Computed values

* La3Ir4Zn7 (C2/m, monoclinic): r2SCAN imaginary part of the dielectric constant due to interband transitions at 0.5 eV 75, imaginary part of the dielectric constant due to interband transitions at 0.75 eV 54, imaginary part of the dielectric constant due to interband transitions at 1 eV 46, imaginary part of the dielectric constant due to interband transitions at 1.25 eV 36, imaginary part of the dielectric constant due to interband transitions at 1.5 eV 26, imaginary part of the dielectric constant due to interband transitions at 2 eV 24
* Ag: SevenNet-0 (machine-learned potential) cell volume per atom 18 Å^3/atom; vs measured: volume = 17.05 Å³/atom (293 K, diffraction)
* AgMg5 (I4/mcm, tetragonal): HSEsol cell volume per atom 22 Å^3/atom
* ZrCoPdIn (F-43m, cubic): r2SCAN C11 192 GPa, C12 120 GPa, C44 88.6 GPa
* Zr2TiSi (P42/n), (210) surface: r2SCAN vacuum work function 3.8 eV
* Hf2SnP (R3m, rhombohedral): r2SCAN computed Eg 0.0 eV
* Cl (Fmmm): HSE06+BSE Eb (lowest direct exciton) 2.813 eV, lowest bright exciton energy 2.669 eV
* CaPo (Fm-3m), at 300 K: r2SCAN+rVV10 Λ_median of heat-carrying phonons 53 nm, median group velocity of heat-carrying phonons 1.6 km s⁻¹, median lifetime of heat-carrying phonons 32 ps